Simulation summary

r2SCAN meta-GGA gives ordered Si0.875Ge0.125 [P-43m] a volume per atom of 20.4 A^3/atom. r2SCAN meta-GGA gives Ti4Cr [I4/m] a volume per atom of 16.0 A^3/atom. PET-OMat-S (machine-learned potential) predicts that MoGa2 [P6222] (+0.75% biaxial strain in the (0001) plane) has a volume per atom of 18.3 A^3/atom. DFT (PBEsol) gives In2CO [P-4m2] a volume per atom of 16.1 A^3/atom. rev-vdW-DF2 gives Li2GeI4 [I4/mmm] a volume per atom of 35.7 A^3/atom. DFT (PBEsol) gives ScAg2GaS4 [C2] (C2 order) a volume per atom of 22.1 A^3/atom. r2SCAN meta-GGA gives YPd5Hg4 [Cmmm] a volume per atom of 18.6 A^3/atom. r2SCAN meta-GGA gives Sr2CuRh3O8 [Cm] a volume per atom of 13.6 A^3/atom. r2SCAN meta-GGA gives TaV2Mo8 [C2/m] a volume per atom of 15.4 A^3/atom. r²SCAN+D3(BJ)-ATM gives C6H14N2 [P21/c] (+0.75% biaxial strain in the (001) plane) a volume per atom of 7.7 A^3/atom. Measurements on unstrained C6H14N2 (P21/c) find a volume of 8.56 Å³/atom (170 K, diffraction). r2SCAN meta-GGA gives CsGdCr2O8 [P-3m1] a volume per atom of 20.1 A^3/atom. r²SCAN+D3(BJ) gives NbOBr2I [C2/m] a volume per atom of 28.0 A^3/atom. r2SCAN meta-GGA gives Eu2(CO3)2(C2O4)·2H2O [Amm2] a volume per atom of 13.4 A^3/atom. Measurements on it find a volume of 13.10 Å³/atom (101 K, diffraction). r2SCAN meta-GGA predicts that ZnCd3Ta2Pd18 [I4mm] has a volume per atom of 15.5 A^3/atom. r2SCAN meta-GGA predicts that ZrNbP [Pnma] has a volume per atom of 17.1 A^3/atom. As measured, it has a volume of 17.08 Å³/atom (diffraction). DFT-LDA predicts that L21 TaRu2Al has a volume per atom of 14.1 A^3/atom. r2SCAN meta-GGA predicts that Ca3Cu11 [Immm] has a volume per atom of 16.4 A^3/atom. OFR2 predicts that MnP-type IrSi [Pnma] has a volume per atom of 14.1 A^3/atom. When it is measured, the volume is 13.99 Å³/atom (diffraction). r2SCAN meta-GGA gives Sc2Hf2Zr3 [C2/m] a volume per atom of 23.1 A^3/atom. HSE06 hybrid DFT predicts that Cu2Ga2Se3S [C2] has a volume per atom of 21.3 A^3/atom. r2SCAN meta-GGA predicts that YCu [Cmcm] has a volume per atom of 21.5 A^3/atom. r²SCAN+rVV10 gives InZr3N5 [Cmcm] a volume per atom of 12.3 A^3/atom. PET-MAD-S 1.6 (machine-learned potential) predicts that Hf2Zn3Al3 [Pmmm] has a volume per atom of 16.2 A^3/atom. r2SCAN meta-GGA gives Mn3Pt [Pmmn] a volume per atom of 14.6 A^3/atom. Experimentally, Mn3Pt (Pm-3m) has a volume of 14.08 Å³/atom (diffraction). r²SCAN+rVV10 gives Mg2CdCl6 [C2/m] a volume per atom of 23.1 A^3/atom. HSE06 hybrid DFT gives AuZn4 [I4/mmm] (remark: doubtful: this method may have relaxed the cell to another structure than the given one) a volume per atom of 15.6 A^3/atom. SevenNet-l3i5 (machine-learned potential) gives YTeF [P4/nmm] a volume per atom of 21.5 A^3/atom. PET-OMat-S (machine-learned potential) gives Zr3Sn [Cmcm] a volume per atom of 22.4 A^3/atom. Experimentally, Zr3Sn (Pm-3n) has a volume of 22.31 Å³/atom (diffraction). HSE06 hybrid DFT gives CdZn4Se4Te [R3m] (at 2 GPa) a volume per atom of 24.5 A^3/atom. PBEsol+SOC gives cubic AlSb (-2% biaxial strain in the (111) plane) a volume per atom of 28.5 A^3/atom. As measured, unstrained AlSb (F-43m) has a volume of 28.86 Å³/atom (diffraction). r2SCAN meta-GGA gives YTaCo2 [P4/mmm] a volume per atom of 16.7 A^3/atom. DFT (PBEsol) predicts that Zr4W3Re5 [R-3m] has a volume per atom of 17.5 A^3/atom.